First-principles data

Calculations on Ir3Ag4Cu (space group P2/m) with SevenNet-0 (machine-learned potential) yield a formation energy of 0.4 eV per atom. In the lab, ZrCl2 (phase not stated) shows a formation enthalpy of -502 kJ/mol (298.15 K). With PBE+D3, we obtain for 3R-ZrCl2 a formation energy of -1.8 eV per atom. With rev-vdW-DF2, we obtain for Pd2CuZn6 (space group No. 189) a formation energy of -0.2 eV per atom. With r²SCAN+rVV10, we obtain for Rb4IBr3 (space group No. 65) a formation energy of -1.9 eV per atom. Calculations on Eu(SeO3)Br (space group No. 62) with r2SCAN meta-GGA yield a formation energy of -1.8 eV per atom. Calculations on Er3NiPd (space group R3) with r2SCAN meta-GGA yield a formation energy of -0.6 eV per atom. Calculations on Sn4Ge5Si5 (space group No. 160) with r2SCAN meta-GGA yield a formation energy of 0.1 eV per atom. Calculations on NaAsTeO6 (space group No. 163) with r2SCAN meta-GGA yield a formation energy of -1.4 eV per atom. With r²SCAN+rVV10, we obtain for SrHf4Te8 (space group No. 12) a formation energy of -1.1 eV per atom. With MACE-MPA-0 (machine-learned potential), we obtain for Pd6AuAl2 (space group No. 69) a formation energy of -0.6 eV per atom. Calculations on In2MoS2 (space group No. 194) with vdW-DF-cx yield a formation energy of -0.5 eV per atom. With HSE06 hybrid DFT, we obtain for Ti6AlGa2N3 (space group No. 12) (C2/m chemical order, 33% hetero-pairs) (remark: doubtful: it includes the strain energy of another functional's geometry) a formation energy of -1.2 eV per atom. In experiments on NaSn (I41/acd), the formation enthalpy is -45.9 kJ/mol (at 298 K). With r2SCAN meta-GGA, we obtain for NaSn (space group I41/acd) a formation energy of -0.3 eV per atom. With SevenNet-l3i5 (machine-learned potential), we obtain for Zr2Co3Ni (space group No. 166) a formation energy of -0.4 eV per atom. In experiments on LuH2 (Fm-3m), the formation enthalpy is -208 kJ/mol. Calculations on fluorite-type LuH2 with PBE0 yield a formation energy of -0.7 eV per atom. With r²SCAN+rVV10, we obtain for RbK2Sn2Br7 (space group No. 44) a formation energy of -1.4 eV per atom.